Simulation summary

1. C3H5N3O5Sr (Ima2, orthorhombic): r2SCAN+rVV10 shifted to the HSE06 gap onset of direct absorption at 1 per μm 5.98 eV, calculated onset above band gap 0.00 eV, onset of direct absorption at 10 per μm 6.01 eV, direct absorption at 589 nm 0.00 per μm, efficiency of an ideal solar cell 0.5 μm thick by direct absorption 0.0 %
2. Cd2V2O7 (C2/m): SCAN volume 14.0 Å³ per atom [experiment: Cd2V2O7 (P-1): volume 12.79 Å³/atom (296 K, diffraction)]